Calculated properties

Crystal	Space group	Case	Method	Remark	Result	experiment
BeZnGe2As4	I-42m	-	r2SCAN with spin–orbit coupling	The undoped crystal's own electrons and holes change the coefficient by 10 μV/K or more up to 10¹⁹ per cm³ at 300 K, up to 10²⁰ at 600 K and up to 10²⁰ at 900 K, and the second set's often at heavier doping and lower temperature too. Those values, of which some even have their sign reversed, hang on the gap, and on giving electrons and holes the same relaxation time. r2SCAN can close a real gap. HSE06 gives these bands a gap of 0.37 eV	undoped Seebeck coefficient (300 K) -71 μV/K; undoped Seebeck coefficient (600 K) -58 μV/K; undoped Seebeck coefficient (900 K) -49 μV/K	-
Ca₃SeTe₂	P3̄m1	-	SevenNet-0 (machine-learned potential)	-	lowest optical phonon at the zone centre (negative if imaginary) 60.34 cm⁻¹	-
2H-SiGe	-	-2.4% biaxial strain in the (0001) plane	HSE06	-	calculated band gap 0.89 eV	Si0.5Ge0.5 (alloy, amorphous): optical gap 1.43 eV (film, hydrogenated a-Si,Ge:H, about 50 at.% Ge, magnetron sputtered, Tauc plot)
SrNiGe	C2/m	-	r2SCAN	-	elastic constant (C11) 83.6 GPa; elastic constant (C12) 21.5 GPa; elastic constant (C13) 36.1 GPa; elastic constant (C22) 169 GPa; elastic constant (C23) 18.3 GPa; elastic constant (C33) 71.8 GPa	-
V₂Ni₁₃	P1̄	neutral vacant Ni site (site 4 of 7), 30-atom cell	LDA	-	density of states within about 0.4 eV of the Fermi level 1.279 states/eV per atom	-
Li₂Nb₂FeRuPb₂	P4̄m2	1 + 1 superlattice	r2SCAN	-	hole mass (harmonic mean over directions) 0.962 m_e	-
Ba₃Lu₄O₉	R32	+2% biaxial strain in the (0001) plane	PBEsol	doubtful: two programs disagree under PBEsol	energy relative to the unstrained cell 10.15 meV/atom	-
1T-SiTe2	P-3m1	Re substituting for Si, 11.1% Re	OFR2	-	density of states within about 0.4 eV of the Fermi level 0.547 states/eV per atom	-
Ca₂Ni₆P₃	P6̄2m	-	r2SCAN	-	energy of formation -0.70 eV per atom	-
InNbO₃	R3̄	-	HSE06 with spin–orbit coupling	-	undoped Seebeck coefficient (a, 900 K) 506 μV/K; undoped Seebeck coefficient (c, 900 K) 290 μV/K	-
SmBi₂O₄I	P4/mmm	-	r2SCAN	-	mean electron mass 0.24 electron masses	-
BaSm₂CoO₅	Imm2	temperature: 300	Boltzmann equation in r2SCAN+U	-	mean width of the phonons, as a share of their frequency, at 300 K by the Boltzmann equation in r2SCAN+U 5.02 %; share of the lattice thermal conductivity that is tunnelling between modes at 300 K by the Boltzmann equation in r2SCAN+U 20.35 %	-
V₅RuGe₂	P4̄m2	-	optB88-vdW	-	calculated band gap 0.00 eV	-
CaMgSn	P6̄2m	-	r2SCAN	-	mean Bader basin volume (Ca) 15.7 Å³; mean Bader basin volume (Mg) 9.1 Å³; mean Bader basin volume (Sn) 55.4 Å³	-
BaNi(SeO₄)₂	R3̄	-	r2SCAN+U	-	mean on site force constant (Ba) 66 N/m; mean on site force constant (Ni) 184 N/m; mean on site force constant (Se) 933 N/m; mean on site force constant (O) 262 N/m	-
Ti₃Mn₃Ge₂Si	P6̄2m	-	r2SCAN with spin–orbit coupling	-	spin magnetisation 0.66 T	-
Na₂MnSiSe₄	P4̄	+0.5% biaxial strain in the (100) plane	HSE06	-	calculated smallest direct gap 2.918 eV; largest spin moment on one atom 4.423 μB	-
Ti5O9	P-1	-	r2SCAN+U shifted to the HSE06 gap	-	calculated onset above band gap 0.02 eV; onset of direct absorption at 10 per μm 1.47 eV; efficiency of an ideal solar cell 0.5 μm thick by direct absorption 32.6 %	-
Ca₆Au₅Sb	Immm	-	r2SCAN	-	interband ε2 (3 eV) 7.6; interband ε2 (5 eV) 5.1	-
CeRhAl	Pnma	Cu in dilute solid solution	r2SCAN	it replaces Rh	heat of solution at saturation -0.05 eV; change of volume 0.7 Å³ per solute atom	-
CaYRh₂Ga(101) surface	Imm2	Ca-terminated, with 2 Rh beneath	r2SCAN	-	work function 2.41 eV	-
CdZnS₂	Pna2₁	vacant Cd site	HSE06	-	transition level above valence band (+2/0) 0.79 eV; transition level below conduction band (+2/0) 1.89 eV; transition level above valence band (0/-2) 1.07 eV; transition level below conduction band (0/-2) 1.62 eV	-
Cu3Au-type CrPt₃	-	+1.5% biaxial strain in the (110) plane	HSE06	-	density of states within about 0.2 eV of the Fermi level 0.641 states/eV per atom; spin polarisation near the Fermi level 21.90 %; largest spin moment on one atom 3.405 μB; energy relative to the unstrained cell -16.88 meV/atom; mean in-plane stress, positive in tension 4.295 GPa	unstrained CrPt3 (Pm-3m): ordered moment 2.88 μB (for Cr, polarized neutron diffraction)
Mo₂GeB	P6₃/mmc	-	r2SCAN	-	bulk modulus 222 GPa	-
RuCu₄	R3̄m	-	MACE-MPA-0 (machine-learned potential)	-	elastic constant C44 50.87 GPa; Poisson's ratio (Hill average) 0.335; longitudinal speed of sound in a polycrystal 4.947 km/s; transverse speed of sound in a polycrystal 2.466 km/s; elastic Debye temperature 354.9 K	-
Ba₂MgAu₄Ge₃	P4̄m2	-	r2SCAN	-	mean interband ε2 from 800 to 2500 nm 26	-
scheelite calcium wolframate	-	Li substituting for Ca	r2SCAN with HSE06 band edges	further charges may be stable	zero phonon line (electron capture at charge 0) 4.77 eV; relaxation energy (electron capture at charge 0) 0.97 eV; mean phonon energy (electron capture at charge 0) 65 meV; lower bound on the Huang Rhys factor (electron capture at charge 0) 14.9; classical barrier to nonradiative capture (electron capture at charge 0) 3.70 eV; emission peak if radiative (electron capture at charge 0) 3.80 eV	-
Ag2BiCuF8	P-1	-	r2SCAN	has imaginary modes; may be too low, without LO-TO splitting	highest phonon frequency 525 cm-1	-
TlGeVCl₆	P312	neutral interstitial H, 27-atom cell	PBEsol	-	net spin moment of the cell 7 μB; largest spin moment on one atom 2.069 μB	-
MoNi₆Pt	Fmmm	-	r2SCAN	metallic, and in good metals electrons carry most of the heat	bulk over shear modulus 2.68; longitudinal sound speed 5.67 km/s; transverse sound speed 2.83 km/s; mean sound speed 3.17 km/s; Debye temperature 416 K; minimum lattice thermal conductivity 1.2 W/(m K)	-
Co₂Pt	Pnma	-	r2SCAN	doubtful: it includes the strain energy of another functional's geometry	energy of formation -0.10 eV per atom	-
Tl₃TeCl	C2/m	-	r2SCAN+rVV10	-	energy above hull 54 meV/atom; cohesive energy 2.81 eV/atom; density 7.85 g/cm³; formation energy with spin-orbit coupling -0.572 eV/atom	-